First-principles data

compound	symmetry	system	method	remark	result	lab value
tetragonal CaRu$_2$Ge$_2$	I4/mmm	-	DFT (LDA)	-	mean density of states in a window of roughly ±0.2 eV centred on E$_F$ 0.473 states/eV per atom	-
orthorhombic Ca$_{12}$Mg$_2$Cu$_5$	Imm2	-	DFT (r2SCAN)	-	mean atomic volume 30.6 Å3/atom	-
tetragonal Mn$_2$Fe$_2$N	P4/mmm	-	DFT (r2SCAN)	-	volumetric mass density 6.82 g/cc; decomposition energy ΔE$_d$ (compound minus competing phases) 116 meV/atom; cohesive energy (E$_{coh}$) 4.30 eV/atom; DOS at E$_F$ 0.40 per eV per atom	-
GaAlN2	P4/mmm	at 20 GPa	DFT-PBEsol	-	volume strain ε$_V$ -6.707 %	-
cubic Nb$_6$CoGe	Pm$\bar{3}$	-	DFT (r2SCAN)	-	enthalpy of formation -0.16 eV/atom	-
Sn2OF2	C2/m	-	DFT (r2SCAN)	-	net magnetic moment μ 0.00 μB per atom	-
trigonal LaY$_4$Co$_4$	P$\bar{3}$m1	-	DFT-PBEsol	the magnetic order is undecided	net magnetic moment μ 0.12 μB per atom	-
α-vanadium(V) oxide	-	-	r2SCAN+rVV10	-	computed energy band gap 2.05 eV	band gap 2.23 eV
orthorhombic MnS$_3$	Pnma	-	DFT-PBE	-	computed energy band gap 0.00 eV	-
rock-salt strontium sulphide	-	-	DFT (LDA)	-	mean atomic volume 25.7 Å3/atom	volume 27.26 Å³/atom (diffraction)
orthorhombic K$_2$NiP	Cmcm	-	DFT (r2SCAN)	-	enthalpy of formation -0.34 eV/atom	-
β-zirconium nitride chloride	-	at 3 GPa	PBE+D3(BJ)	-	min. optical phonon freq. at Γ (imag. as negative) 130.9 1/cm; κ$_l$,avg (300 K) 14.18 W/m-K; κ$_{lat}$ ⊥ c at 300 K 19.51 W/m-K; phonon thermal conductivity along the c-axis at 300 K 3.521 W/m-K; isotopically pure lattice thermal conductivity κ$_{pure}$ at 300 K, averaged over x, y and z 15.11 W/m-K	-